Calculated properties

When ZnGa12Al6 (R-3) is calculated with r²SCAN, the Zn–Ga nearest-neighbor distance is 2.60 Å and the Ga–Al nearest-neighbor distance is 2.63 Å.
When the Cu_Th defect in orthorhombic TlCuThSe₃ (Cmcm) is calculated with HSE, the (2-/-) thermodynamic transition level above the valence band edge is 0.64 eV, the (2-/-) thermodynamic transition level below the conduction band edge is 1.62 eV, the (3-/2-) thermodynamic transition level above the valence band edge is 0.83 eV and the (3-/2-) thermodynamic transition level below the conduction band edge is 1.43 eV.
When InNbO4 (P2/c) is calculated with HSE06+BSE, the lowest direct exciton binding energy is 0.545 eV, the energy of the lowest optically active exciton is 4.530 eV and the index of refraction n at a wavelength of 589 nm accounting for electron-hole attraction is 2.304.
We ran r²SCAN on the v_Mn× defect in tetragonal MgMnSi (P4/nmm) (supercell size: 24 atoms) and found that its electronic DOS in a window of about ±0.4 eV centered on the Fermi energy is 0.477 states/eV per atom, its spin polarization near the Fermi level is -10.80 %, its total magnetization of the cell is 18.7 μB and its maximum local spin moment is 3.149 μB.
When a neutral As vacancy in Sr2Zn2As3 (C2/m) (site 4i at 0.43 0 0.38, As-rich) is calculated with r²SCAN, the formation energy before relaxation is 2.02 eV and the change in net magnetisation is 1 μB.
When the Zrᵢ defect in monoclinic zirconium(IV) oxide (P2₁/c) is calculated with r2SCAN with HSE06 band edges (remark: further charges may be stable), the (3+/4+) thermodynamic transition level above the valence band edge is 2.81 eV, the (3+/4+) thermodynamic transition level below the conduction band edge is 2.40 eV, the (2+/3+) thermodynamic transition level above the valence band edge is 3.48 eV, the (2+/3+) thermodynamic transition level below the conduction band edge is 1.73 eV, the (+/2+) thermodynamic transition level above the valence band edge is 3.93 eV and the (+/2+) thermodynamic transition level below the conduction band edge is 1.27 eV.
When orthorhombic PbVS₃ (Cmc2₁) (FM) is calculated with HSE, the magnetization M is 0.2 μB/atom.
When Sr6N3BrF2 (P-3m1) is calculated with r2SCAN shifted to the HSE06 gap, the real part of the refractive index at 589 nm with the electric field perpendicular to c is 2.21 and the RI at 589 nm (along c) is 2.23.
We ran GGA-PBEsol on monoclinic ordered In₀.₇₅Ga₀.₂₅As₀.₂₅Sb₀.₇₅ (Pm) (in the unit cell of In₃GaPSb₃) and found that its lowest Γ-point phonon frequency excluding acoustic modes (imaginary reported as negative) is 24.14 1/cm.
We ran HSE on orthorhombic Tl₂VCl₃F (Immm) and found that its magnitude of the largest V magnetic moment within atomic spheres is 2.20 μB.
We ran r2SCAN+rVV10 on ZnInTe (I4/mmm) and found that its magnetization M is 0.0 μB/atom.
When triclinic C₈H₂₀Ga₂O₂ (P-1) is calculated with r2SCAN+SOC, the valence-band spin splitting is 0.00 meV, the α (VB spin splitting) is 0.00 eV Å, the conduction band spin-splitting energy is 0.00 meV and the spin-splitting parameter α of the conduction band is 0.00 eV Å.
When tetragonal Mo₄IrRhNi₂ (P4/mmm) is calculated with HSEsol (remark: without LO-TO splitting), the top zone-centre optical mode is 253 1/cm.
When the Zn_Al defect (site 1 of 3) in monoclinic ordered Ga₀.₅Al₁.₅NAs (Pm) (1 of 12 replaced) is calculated with WC (remark: doubtful: it includes the strain energy of another functional's geometry), the substitution energy E_sub is 1.0 eV.
When santarosaite (copper(II) metaborate) is calculated with r2SCAN+U+rVV10, the ρ is 4.03 g/cm³ and the signed distance to the hull of all other phases (positive above) is -41 meV/atom. In the lab, CuB2O4 (I-42d) shows a density of 3.859 g/cm³ (298 K).
We ran GGA-PBEsol on orthorhombic BaIr₂Ga₅ (Immm) (under +3% shear between [001] and [100]) and found that its electronic DOS in a window of about ±0.2 eV centered on the Fermi energy is 0.448 states/eV per atom, its strain energy is 1.834 meV/atom and its shear stress component is 0.988 GPa.
When hexagonal Sr₃SbBO₃ (P6₃/mmc) (for T = 300 K) is calculated with r²SCAN, the grain-interior phonon thermal conductivity parallel to a at 100 nm grain size is 2.3 W m-1 K-1, the lattice thermal conductivity along the b axis within a single 100 nm grain is 2.3 W m-1 K-1 and the c-axis lattice thermal conductivity of a single 100 nm grain is 2.1 W m-1 K-1.
We ran r2SCAN+rVV10 on orthorhombic RbIn₂SnBr₅ (Cmc2₁) and found that its energy above the convex hull is 117 meV/atom, its cohesive energy of the solid is 2.86 eV atom⁻¹, its ρ is 4.01 g/cm³ and its formation energy per atom including spin-orbit coupling is -0.959 eV atom⁻¹.
We ran r2SCAN+D3(BJ) on orthorhombic C₅H₅BrClN (Pca2₁) (under an applied pressure of 1 GPa) (remark: without LO-TO splitting) and found that its top zone-centre optical mode is 3241 1/cm.
We ran GGA-PBEsol on V4GaGe (P4/mmm) and found that its bulk modulus B_0 is 183 GPa.
We ran r²SCAN on monoclinic Y₂Bi₂O₇ (Cm) and found that its energy above the convex hull is 79 meV/atom, its cohesive energy of the solid is 5.29 eV atom⁻¹, its ρ is 7.40 g/cm³ and its formation energy per atom including spin-orbit coupling is -2.238 eV atom⁻¹.
We ran LDA on monoclinic magnesium telluride (C2/m) and found that its volume is 31 Å³/atom. As measured, MgTe (P63mc) has a volume of 33.00 Å³/atom (diffraction).
We ran r2SCAN+rVV10 on trigonal CsLaCdBr₆ (P-31c) and found that its cesium 5p occupation number per atom is 6.0, its VBM-referenced center of mass of the occupied Cs 5p partial DOS is -6.19 eV, its lanthanum 5d occupation number per atom is 1.6, its lanthanum 4f occupation number per atom is 0.2, its VBM-referenced center of mass of the occupied La 4f partial DOS is -0.52 eV and its cadmium 4d occupation number per atom is 10.
We ran r²SCAN on orthorhombic Pd₃Au₂Al (Cmmm) and found that its shear modulus is 41.1 GPa, its elastic modulus is 114 GPa, its Poisson's ratio (μ) is 0.39, its ρ is 13.2 g/cm³, its bulk modulus under hydrostatic loading is 167 GPa and its universal anisotropy index (5G_V/G_R + K_V/K_R − 6) is 2.6.
We ran anisotropic Eliashberg theory in r2SCAN on rhombohedral Ti₄NbC₃N₂ (R-3m) (spin-orbit: if heavy) and found that its T_c (anisotropic Eliashberg, r2SCAN, any SOC correction included) is 1.9 K.
When orthorhombic SrNp₂F₁₁ (Ibam) is calculated with r2SCAN+U, the Np–F nearest-neighbor distance is 2.12 Å and the Sr–F nearest-neighbor distance is 2.49 Å.
When orthorhombic Au₂Al (Pnma) is calculated with r²SCAN (remark: metallic, and in good metals electrons carry most of the heat), the B/G is 3.71, the speed of sound (longitudinal) is 3.62 km s⁻¹, the transverse acoustic velocity is 1.61 km s⁻¹, the mean acoustic wave velocity is 1.82 km s⁻¹, the Θ_D is 213 K and the minimal lattice thermal conductivity (k_min) is 0.59 W m-1 K-1.
When monoclinic K₃MgZnBiO₆ (C2) is calculated with r²SCAN, the calculated energy gap is 2.1 eV.
We ran GGA-PBEsol on InAlZn2 (P4/mmm) (on the lattice of InAlSn2) and found that its mean nearest-neighbour (NN) spacing is 3.034 Å and its average distance from the Zn site to its 13 nearest neighbors is 3.262 Å.
We ran r2SCAN+rVV10 on hexagonal BaPtSb (P6₃/mmc) and found that its L* value is 74, its a* coordinate in CIELAB color space is -1, its CIELAB yellow-blue coordinate b* is 11 and its C* (CIELAB color) is 11.
When the tetragonal TiH₂(101)/HfO₂(001) (Pbca) interface is calculated with r2SCAN+rVV10 (remark: this method failed a lab check: work of separation), the work of separation per unit area is 1.57 J/m².
When Ca2PO3N (Pnma) is calculated with r²SCAN, the linear strain along a (%) per 1% increase in volume is 0.29, the percent change in lattice parameter b per 1% change in volume is 0.42 and the relative change in cell parameter c (%) for a relative volume change of 1% is 0.29.